Calculated properties

[r2SCAN+rVV10 shifted to the HSE06 gap] KNaZnS2 (space group C2/c): n_∞ = 1.96, ε_∞ = 3.85, n at 589 nm = 2.03, long-wavelength Δn = 0.086, Δn(589 nm) = 0.091, reciprocal dispersive power = 19
[DFT-PBEsol] BaGa2Te4 (space group P4/nbm) (remark: doubtful: the gap is so narrow that the bands may be inverted): direction-averaged hole mass m_h (harmonic mean) = 0.263 m₀
[DFT (r2SCAN)] Y2NiRu (space group P4/mmm): calculated energy gap = 0.00 eV
[DFT (r2SCAN)] La2Pt8B (space group Amm2): incompressibility = 178 GPa
[DFT (r2SCAN)] RbCdIn6 (space group P4/mmm): L* = 85, CIE 1976 a* coordinate = 1, CIELAB b* (+ yellow, − blue) = 1, metric chroma C*_ab = 2
[DFT (r2SCAN)] sodium thiosulfate (Na2S2O3) (space group P21/c): atomic volume = 15.5 Å³/atom; vs observed: volume = 16.00 Å³/atom (diffraction)
[hybrid DFT (HSE06)] corundum (alumina), nitrogen–carbon complex (N_O–C_Al): metastable charge-state transition level (2+/3+) referenced to the VBM = 1.36 eV, metastable charge-state transition level (2+/3+) under the CBM = 6.75 eV, metastable charge-state transition level (+/2+) referenced to the VBM = 1.66 eV, metastable charge-state transition level (+/2+) under the CBM = 6.45 eV, metastable charge-state transition level (0/+) referenced to the VBM = 1.19 eV, metastable charge-state transition level (0/+) under the CBM = 6.92 eV
[r2SCAN+rVV10 with HSE06 band edges] Na2O(111) [Fm-3m]/GeTe(11-20) [R3m] junction: barrier height for electrons going from GeTe to Na2O = 2.46 eV
[r2SCAN+rVV10] Y6GeAs2Te3 (space group C2/m): band center ε_5p − E_F of occupied Te states = -4.09 eV
[DFT (r2SCAN)] Na2MgSn (space group P63/mmc) (remark: without LO-TO splitting): maximum zone-center phonon frequency (no LO-TO splitting) = 243 cm⁻¹
[r2SCAN+rVV10] Pr12Si5Se28 (space group P1), (101) surface: E_surf = 0.67 J/m^2
[DFT (r2SCAN)] Co3Ni (space group I4/mmm): incompressibility = 217 GPa
[hybrid DFT (HSE06)] K2V3Br8 (space group C2/m): highest V on-site moment magnitude within atom-centered spheres = 2.59 μB
[DFT (r2SCAN)] V2Mn3Si (space group Cmmm): V magnetic moment = -1.90 μB, Si magnetic moment = -0.06 μB
[DFT (r2SCAN)] SrCaIrO6 (space group P-31c), 193Ir Mössbauer spectrum: Ir isomer shift relative to Ir metal = 2.44 mm/s
[DFT-PBEsol] Ta6Mo5Co (space group Immm): Debye temperature from elastic constants = 361.1 K
[DFT (r2SCAN)] Y3ScRu4 (space group P4/mmm): average interband ε₂ between 800 and 2500 nm = 11
[DFT (r2SCAN)] Ba2Ir3CuSn4 (space group P-4m2): intensity reflection coefficient at 450 nm = 42 %, intensity reflection coefficient at 550 nm = 56 %, intensity reflection coefficient at 633 nm = 55 %, intensity reflection coefficient at 650 nm = 55 %
[HSE06 with r2SCAN's spin-orbit shift] PtTeSe/PtSe2 heterobilayer: calculated E_g(PtSe2) = 1.74 eV, calculated E_g(PtTeSe) = 1.13 eV
[r2SCAN+rVV10] CsHgScSe3 (space group Cmcm): DOS-weighted average of E − E_VBM over occupied Se 4p states = -2.15 eV
[r2SCAN+U and HSE06] Mn2ZrF8 (space group I-4): elastic stiffness C16 = -0.2 GPa
[DFT (r2SCAN)] rhodium (Rh) (space group P63/mmc), ε_biax = +2% in the (0001) plane, all other strains zero: ⟨d_NN⟩ = 2.707 angstrom, minimum first-shell coordination distance d_min of Rh = 2.707 angstrom, maximum first-shell bond length around rhodium = 2.742 angstrom
[DFT (r2SCAN)] Ga2AlN3 (space group Imm2), (100) surface, terminated by Ga2AlN3 over Ga2AlN3: position of filled surface states above the valence band edge = 0.24 eV, offset of the empty surface band minimum below the bulk CBM = 0.24 eV, isotropic part of the surface stress tensor (positive for tension) = -0.7 N/m
[DFT (r2SCAN)] AlTi4N3 (space group P63/mmc), dilute Fe solute (remark: it replaces Al): solution energy at the solubility limit = 1.01 eV, solute relaxation volume = -0.7 Å³ per solute atom, solute magnetic moment = 3.0 μB